Measurements on Sb6O13 (Fd-3m) find a formation enthalpy of -2805.8 kJ/mol, or -1.5305 eV/atom (298 K). We ran r²SCAN on Sb6O13 (P21/m) and found that its formation energy per atom is -1.4 eV per atom. We ran r²SCAN on RuZrSb (F-43m) and found that its formation energy per atom is -0.7 eV per atom. We ran HSE06 on Zn2Si2P3Bi (C2) and found that its formation energy per atom is -0.2 eV per atom. We ran HSE06 on Al2Ga2P3Sb (Cm) and found that its formation energy per atom is -0.5 eV per atom. We ran r²SCAN+U on PuPb2SrO6 (C2/m) and found that its formation energy per atom is -2.3 eV per atom. When C14H12ClNO2 (P-1) is calculated with r²SCAN+rVV10, the formation energy per atom is -0.2 eV per atom. We ran r²SCAN on eta-carbide Fe6Mo6C and found that its formation energy per atom is 0.0 eV per atom. When CsNpVBr6 (P312) is calculated with r²SCAN+U, the formation energy per atom is -1.7 eV per atom. We ran HSE06 on In2Ir2La (I4/mmm) (remark: doubtful: it includes the strain energy of another functional's geometry) and found that its formation energy per atom is -0.4 eV per atom. We ran r²SCAN+U on NpMnCsCl6 (Imma) and found that its formation energy per atom is -2.1 eV per atom. When Pd8GaSi2 (C2/m) is calculated with r²SCAN, the formation energy per atom is -0.6 eV per atom. We ran r²SCAN on InRhRuTi (F-43m) and found that its formation energy per atom is -0.7 eV per atom. When RuZr2 (I4/mmm) is calculated with vdW-DF-cx, the formation energy per atom is -0.4 eV per atom. When RaCuCmO2(BO3) (P4bm) is calculated with r²SCAN, the formation energy per atom is -2.6 eV per atom. We ran r²SCAN on Zn15Cu4Mn (P4/mmm) and found that its formation energy per atom is -0.1 eV per atom. We ran r²SCAN on Rh2Ru3Ni (P-1) and found that its formation energy per atom is 0.1 eV per atom. When AuNb3Ta3 (P-1) is calculated with r²SCAN, the formation energy per atom is 0.0 eV per atom. When AlMgCaLiS4 (Pc) is calculated with r²SCAN, the formation energy per atom is -1.7 eV per atom. We ran HSE06 on Y5Tl3O12 (Pba2) and found that its formation energy per atom is -2.5 eV per atom. When PtRh2Co (I-4m2) is calculated with rMS-RPBEl (remark: doubtful: it includes the strain energy of another functional's geometry), the formation energy per atom is 0.0 eV per atom. When PtMnO4 (Cmmm) is calculated with r²SCAN+U, the formation energy per atom is -1.3 eV per atom. When Fe3VSe4 (P-4) is calculated with r²SCAN, the formation energy per atom is -0.5 eV per atom. We ran r²SCAN+rVV10 on Sn3GaAs5 (P3m1) and found that its formation energy per atom is -0.1 eV per atom. We ran r²SCAN+rVV10 on Cu2Sr3Sb4 (C2/m) and found that its formation energy per atom is -0.7 eV per atom. When Al5CoTi2 (C2/m) is calculated with r²SCAN, the formation energy per atom is -0.2 eV per atom. When MgIr2Ga (Fm-3m) is calculated with r²SCAN, the formation energy per atom is -0.5 eV per atom. We ran r²SCAN on Mg3PtZn2 (P4/mmm) and found that its formation energy per atom is -0.4 eV per atom. When Pd3Gd (Pm-3m) is measured, the formation enthalpy is -319 kJ/mol (powder, direct synthesis calorimetry). When Pd3Gd (Pm-3m) is calculated with BLYP, the formation energy per atom is -0.9 eV per atom. We ran rVV10 on Mo2WS4Te2 (Cm) and found that its formation energy per atom is -0.7 eV per atom. We ran r²SCAN on Zr2TiZn5 (I4/mmm) and found that its formation energy per atom is -0.2 eV per atom. When Na(ClO2)F2 (Cmcm) is calculated with r²SCAN, the formation energy per atom is -1.1 eV per atom. When SiSe3 (Cmcm) is calculated with r²SCAN+rVV10, the formation energy per atom is -0.3 eV per atom.